Within r²SCAN+rVV10, rhombohedral RbLaO2 (0001) deposited on hexagonal BaAgSb (10-12) is found to have a work of separation of 0.199 J/m², a shortest distance across of 3.71 Å and an interface dipole of -1.45 eV.
Within PBEsol, OsCs2O2F4 (C2/m) is found to have a formation energy of -2.08 eV per atom.
Within r²SCAN with HSE06 band edges, NiSi2 on Si(110), with segregated Zr (remark: this method failed its lab check) is found to have an electron barrier of 0.26 eV and a hole barrier of 0.86 eV.
Within r2SCAN, AcRb2F6 (Immm) is found to have a states at the Fermi level per eV per atom of its element (Ac 6d) of 0.002, a states at the Fermi level per eV per atom of its element (Ac 5f) of 0.095 and a states at the Fermi level per eV per atom of its element (F 2p) of 1.26.
RuYCaSrO6 (Pc) was studied in r2SCAN, where its calculated band gap equals 1.51 eV.
Within r2SCAN, Pt4Ba2Ge3As (P-4m2) is found to have a density of 10.7 g/cm³.
Within HSE12+SOC, Al5PAsSb3 (R3m) is found to have a volume of 26.0 Å³ per atom.
TbH2Br (R-3m) was studied in r²SCAN+rVV10 and r²SCAN, where its mean longitudinal polar phonon equals 81 meV.
Ce3Ni6Si2 (Im-3m) was studied in r2SCAN, where its states at the Fermi level per eV per atom of its element (Ce 5d) equals 0.57, its states at the Fermi level per eV per atom of its element (Ce 4f) equals 1.65, its states at the Fermi level per eV per atom of its element (Ni 3d) equals 0.40 and its states at the Fermi level per eV per atom of its element (Si 3p) equals 0.32.
Ti6C5 (C2/m) was studied in r2SCAN, where its absorption of a small sphere in water (400 to 700 nm) equals 12 μm²/μm³ and its absorption of a small sphere in water (700 to 1350 nm) equals 5.7 μm²/μm³.
GaBa2O3 (C2/m) was studied in r2SCAN, where its magnetic moment equals 0.00 μB per atom.
Zn2AgIr (P4/mmm) was studied in r2SCAN, where its shear modulus equals 50.1 GPa, its Young's modulus equals 135 GPa, its Poisson ratio equals 0.34, its density equals 12.3 g/cm³, its hydrostatic bulk modulus equals 139 GPa and its universal anisotropy index equals 3.5.
AlZn2AgS4 (I-42m) was studied in PET-MAD-S 1.6 (machine-learned potential), where its shear modulus (Hill average) equals 25.72 GPa, its Young's modulus (Hill average) equals 68.74 GPa, its elastic constant C11 equals 92.74 GPa, its elastic constant C12 equals 59.86 GPa, its elastic constant C13 equals 59.75 GPa and its elastic constant C33 equals 87.27 GPa.
Within PBEsol+DMFT, neutral Li in an interstitial position in FeSc2S4 (I41/amd) (simulation box of 28 atoms) is found to have a largest lasting moment of a d shell in the paramagnet of 3.372 μB and a largest instantaneous moment of a d shell of 3.446 μB.
When Ni2Sc (Fd-3m) is measured, the volume is 13.84 Å³/atom (diffraction). Ni2Sc (Fd-3m) was studied in r2SCAN, where its volume equals 13.4 Å³ per atom.
Within r²SCAN+rVV10, CmTeCl (P4/nmm) is found to have an electron mass (in the ab plane) of 0.27 m_e and an electron mass (along c) of 0.75 m_e.